DFT (PBEsol) gives RhS2 (P42/mnm) an atomic volume of 17.2 Å³/atom. In experiments on RhS2 (Pa-3), the volume is 14.40 Å³/atom (diffraction).
DFT (r2SCAN) predicts that BaMg₄Ge₃ (P4/mmm) has an atomic volume of 23.4 Å³/atom.
r²SCAN+rVV10 gives LiGeSbTe₃ (R3m) an atomic volume of 29.4 Å³/atom.
r²SCAN+rVV10 predicts that potassium metaniobate (Amm2) has an atomic volume of 12.9 Å³/atom. When it is measured, the volume is 12.94 Å³/atom (diffraction).